Computed values

MnGe (P213) by DFT (r2SCAN) => density 7.40 g/cm³, cohesive energy 3.62 eV/atom, states at Fermi level 0.409 per eV per atom
YSeH (P6̄m2, #187), uniaxially strained by +0.8% along [112̄0] by DFT (PBEsol) => calculated smallest direct gap 1.706 eV
Be15Zr6Ni8 (Fm-3m) by DFT (PBE) => lattice constant a 11.03 Å [experiment: a = 11.06 Å (G phase, Mg6Cu16Si7 type, nominal composition)]
GaAl₂As₂Sb (I4̄m2, #119) by DFT (LDA) => bulk modulus 68 GPa
Nd2CrN3 (Immm) by DFT (r2SCAN) => formation energy -1.29 eV/atom
YAuO₂ (P6₃/mmc, #194), cell parameters taken from YAgO₂ by DFT (LDA) => calculated band gap 2.51 eV
ordered Ta₀.₅Nb₀.₅Ru (P4/mmm, #123) by MACE-MPA-0 (machine-learned potential) => lowest optical phonon at the zone centre (negative if imaginary) 74.54 cm⁻¹
D022 TiAl₃ by DFT (PBE) => volume 15.9 Å³/atom
TiSi (P6₃/mmc, #194) by WC => mean Fermi velocity 2.933 10⁵ m/s
AgNiCl4 (P-1) by r2SCAN+rVV10 => volume 21.4 Å³/atom
LiMnWCl6 (P312) by r2SCAN+U => density 3.93 g/cm³, energy above competing phases 35 meV/atom
TlCu₂TaS₄ (Ama2, #40), ε_biax = -2.4% in the (001) plane by CHGNet 0.3.0 (machine-learned potential) => energy relative to the unstrained cell 2.147 meV/atom, mean in-plane stress, positive in tension -0.591 GPa
CoAuSi₂ (Pmn2₁, #31), (100) facet, slab thickness = 7.0 Å by DFT (r2SCAN) => density of states within about 0.2 eV of the Fermi level 0.533 states/eV per atom
CrBO3 (R-3c) by r2SCAN+U => density 4.24 g/cm³, energy above competing phases -46 meV/atom
half-Heusler MgCuBi (F-43m) by r2SCAN+rVV10, from the optical spectrum => plasma energy of the free electrons 3.32 eV
K₃CoF₆ (Cmmm, #65) by r2SCAN+U => largest atomic moment 3.17 μB, magnetisation 0.00 T, lead of parallel spins over the best other order -1 meV per magnetic atom
Co₈H (P3̄m1, #164) by DFT (r2SCAN) => density 9.01 g/cm³, cohesive energy 4.42 eV/atom, states at Fermi level 0.63 per eV per atom
Tl3BaCl5 (P212121) by r2SCAN+rVV10 => density 5.74 g/cm³, energy above competing phases 14 meV/atom, cohesive energy 3.57 eV/atom
BaTeO₃ (P2₁/m, #11) by hybrid DFT (HSE06) => magnetic moment 0.00 μB/atom
Sr(NO₃)₂ (Pa3̄, #205) by r2SCAN+rVV10 => volume 12.7 Å³/atom [experiment: volume = 13.23 Å³/atom (diffraction)]
CeOsSi3 (I4mm) by DFT (PBE) => magnetic moment 0.00 μB/atom
L12 Pt3Sn (Pm-3m), at 6 GPa by PET-OMAD-S (machine-learned potential) => bulk modulus 230 GPa
YbAl₂S₄ (Cccm, #66) by hybrid DFT (HSE06) => calculated least direct gap 3.27 eV
Ga₂AlP₂N (I4̄m2, #119) by DFT (PBEsol) (remark: doubtful) => mean electronic relative permittivity 10.59, long-wavelength refractive index (mean over directions) 3.255
Hg₃Sb₂OF₆ (C2, #5) by hybrid DFT (HSE06) => calculated band gap 3.04 eV
Na₄HI₃ (Pm3̄m, #221) by DFT (PBE) (remark: doubtful) => hole mass (harmonic mean over directions) 2.320 m_e
B2 ScAg, pressurized to 2.5 GPa by DFT (r2SCAN) => volume 19.4 Å³/atom [experiment: ScAg (Pm-3m) at ambient pressure: volume = 19.86 Å³/atom (diffraction)]
TeIBr (P2₁/c, #14) by optB86b-vdW => density 4.77 g/cm³, energy above competing phases 117 meV/atom
CoRuO₄ (I4₁md, #109) by r2SCAN+U => largest atomic moment 0.90 μB, magnetisation 0.00 T, size of the spin polarisation at Fermi level 0.0 %, lead of parallel spins over the best other order -12 meV per magnetic atom
cubic In₂Ge₂O₇, Pb(In), substituted fraction x = 1/8 by MACE-MPA-0 (machine-learned potential) => substitution energy 1.91 eV
HfSiO₄ (F4̄3m, #216) by DFT (PBEsol) => static dielectric constant 3.8 [experiment: HfSiO4 (amorphous): static permittivity = 11]
ZnSnPAs (I212121) by DFT (PBEsol) => bulk modulus 67 GPa